Simulation summary

[r²SCAN] monoclinic Cs₂HOCl in P2₁/m, no. 11, keeping the Rb₂HOCl lattice: lowest optical-branch frequency at the BZ center (negative for an imaginary mode) = 27.74 cm-1, one-third of the trace of the high-frequency dielectric tensor = 2.754, directionally averaged long-wavelength refractive index = 1.660
[r2SCAN with HSE06 band edges] monoclinic Ca₄LaO(BO₃)₃ in Cm, no. 8, Ca vacancy defect, Wyckoff 4b, (x, y, z) = (0.13, 0.32, 0.34) (remark: further charges may be stable): (2−/−) charge transition level above the VBM = 2.08 eV, (2−/−) charge transition level below the CBM = 3.98 eV
[r2SCAN+rVV10] monoclinic Ba₃Se₄I₂ in C2/c, no. 15: band-gap shift per unit pressure = -30.2 meV/GPa, calculated slope of E_g versus the natural logarithm of volume = 0.92 eV, calculated volume deformation potential of the minimum direct band gap = 0.69 eV, B = 30.3 GPa
[LDA] trigonal Ag₆Mo₂O₇F₃Cl in P3m1, no. 156, N-for-O substitution (site 2 of 3), site fraction 1/14: calculated largest energy gap near the Fermi level = 1.195 eV, calculated HOMO-LUMO energy gap ΔE_HL = 0.000 eV
[r²SCAN] orthorhombic LaY₂Au₂Zn₂Si₄ in Immm, no. 71: electric field gradient V_zz at Zn = 2.55 ×10²¹ V/m², quadrupole asymmetry parameter for zinc = 0.93, Zn NQCC (absolute value) = 7.52 MHz, highest pure quadrupole resonance frequency of zinc = 2.01 MHz
[r2SCAN with HSE06 band edges] rhombohedral CdZn₄Se₅ in R3m, no. 160, Se antisite on the Zn site, position 3a, x/a = 0, y/b = 0, z/c = 0.8 (remark: further charges may be stable): (0/+) charge transition level above the VBM = 0.32 eV, (0/+) charge transition level below the CBM = 1.58 eV, (2−/0) charge transition level above the VBM = 1.57 eV, (2−/0) charge transition level below the CBM = 0.33 eV
[r²SCAN] rhombohedral Ti₂RhC in R3̄m, no. 166: (ρλ)_max (worst transport axis) = 15.5 ×10⁻¹⁶ Ω m²
[r²SCAN] tetragonal La₄NS₃ in I4/mmm, no. 139: volume-normalized absorption cross section of a small nanosphere in water (400–700 nm) = 20 μm²/μm³, volume-normalized absorption cross section of a small nanosphere in water (700–1350 nm) = 32 μm²/μm³
[G0W0+BSE] monoclinic Hf₂ZrTiO₈ in C2/m, no. 12, biaxially strained by +1% in the (001) plane: ground-state direct-exciton binding energy = 0.591 eV, index of refraction at 589 nm (excitons included) = 2.177
[r²SCAN] hexagonal La₂Mg₁₇ in P6₃/mmc, no. 194: cell volume per atom = 24.7 Å3/atom; vs experimental value: volume 25.05 Å³/atom (diffraction)
[r2SCAN+rVV10] amorphous Zr85La15 oxynitride with 20% N (remark: a learned potential made the glass; this method failed its lab check; its conductivities tend to be low): Allen-Feldman thermal conductivity at 600 K = 1.06 W/m·K
[MS2] BaHgGa2Al in I-4m2 (remark: doubtful: it includes the strain energy of another functional's geometry): formation energy from the elements = -0.43 eV/atom
[r²SCAN] AlB2-type TiB₂ in P6/mmm, no. 191, absolute temperature 300 K: frequency at which the normalised accumulated lattice thermal conductivity reaches 50% = 151 cm-1, frequency at which the normalised accumulated lattice thermal conductivity reaches 90% = 292 cm-1
[r²SCAN] K2Cu(SeO4)2·6H2O in P21/c: elastic modulus c44 = 9.0 GPa, elastic modulus c55 = 13.8 GPa, elastic modulus c66 = 9.1 GPa, elastic modulus c15 = -5.3 GPa, elastic modulus c25 = -2.5 GPa, elastic modulus c35 = -1.8 GPa
[GGA-PBEsol] W2RuCu in Cmmm: bulk resistivity at room temperature = 13.7 μΩ-cm
[r2SCAN+rVV10 with HSE06 band edges] BiInS3 in Pnma, F on S's site, site 4c at 0.5 0.25 0.12, in the growth that favours it most: defect formation energy E^f for a mid-gap Fermi level = -0.16 eV
[HSE] NaBe2F5 in C2: calculated VBM–CBM gap = 9.12 eV
[r²SCAN] LaPdSn2 in Cmcm, (131) surface, ending in Pd over Sn: E_vac − E_F = 3.86 eV
[r²SCAN] K2PtF6 in P-3m1: electric field gradient V_zz at K = -0.30 ×10²¹ V/m², quadrupole asymmetry parameter for potassium = 0.00, K NQCC (absolute value) = 0.430 MHz, highest pure quadrupole resonance frequency of potassium = 0.215 MHz, electric field gradient V_zz at F = 21.4 ×10²¹ V/m², quadrupole asymmetry parameter for fluorine = 0.06
[r²SCAN] orthorhombic YCu₂In in Pmma, no. 51: density of states at the Fermi level = 0.56 per eV per atom
[r2SCAN+rVV10] orthorhombic KTl₂I₃ in Immm, no. 71: effective mass of electrons = 0.46 mₑ
[r2SCAN+rVV10] amorphous As₅₀Sb₁₂Sn₈Te₃₀ (remark: a learned potential made the glass; its conductivities tend to be high): minimum thermal conductivity at 300 K (Cahill-Pohl model) = 0.30 W/m·K, high-temperature limit of the Cahill-Pohl minimum thermal conductivity = 0.30 W/m·K, longitudinal acoustic velocity = 2.50 km s⁻¹, shear sound velocity = 1.36 km s⁻¹
[r2SCAN+rVV10 with HSE06 band edges] tetragonal iron platinum (001)/rhombohedral yttrium oxyfluoride (0001) (remark: this method failed a lab check: a barrier's change between two metals on one substrate): Schottky barrier height for electrons = 2.49 eV, Schottky barrier height for holes = 4.17 eV
[r2SCAN with spin–orbit coupling] CrNiPd2 in P4/mmm: nickel orbital moment m_orb for S ∥ c = 0.053 μ_B, palladium orbital moment m_orb for S ∥ c = 0.007 μ_B, orbital contribution to the Ni magnetic moment with spins oriented along the a axis = 0.059 μ_B, orbital contribution to the Pd magnetic moment with spins oriented along the a axis = 0.006 μ_B